Calculated properties

compound, symmetry, case, method, calculated VBM–CBM gap [eV], expt.
C1 O2, "P6₂22, no. 180", -, GGA-PBEsol, 6.3, -
O1 S1 Th1, "P4/nmm, no. 129", on the r2SCAN structure, an optimally tuned hybrid with spin-orbit coupling, 2.3, "band gap = 2.22 eV (single crystal, single-crystal optical absorption)"
Ca2 La1 Nb1 O6, "I4/m, no. 87", -, MN12-SX, 4.7, -
Mg1 Pb2 S4 Sn1, "C2/m, no. 12", at 3 GPa, HSE06, 0.7, -
As3 Sb4, "R-3m, no. 166", -, r2SCAN+rVV10, 0.0, -
Cs2 O4 Ru1, "Pnma, no. 62", -, HSE06, 2.7, -
F2 Ir1 N4, "I4₁/a, no. 88", -, HSE06, 3.2, -
double perovskite La₂FeCoO₆, "R-3, no. 148", -1.5% uniaxial strain along [0001], HSE06, 2.9, -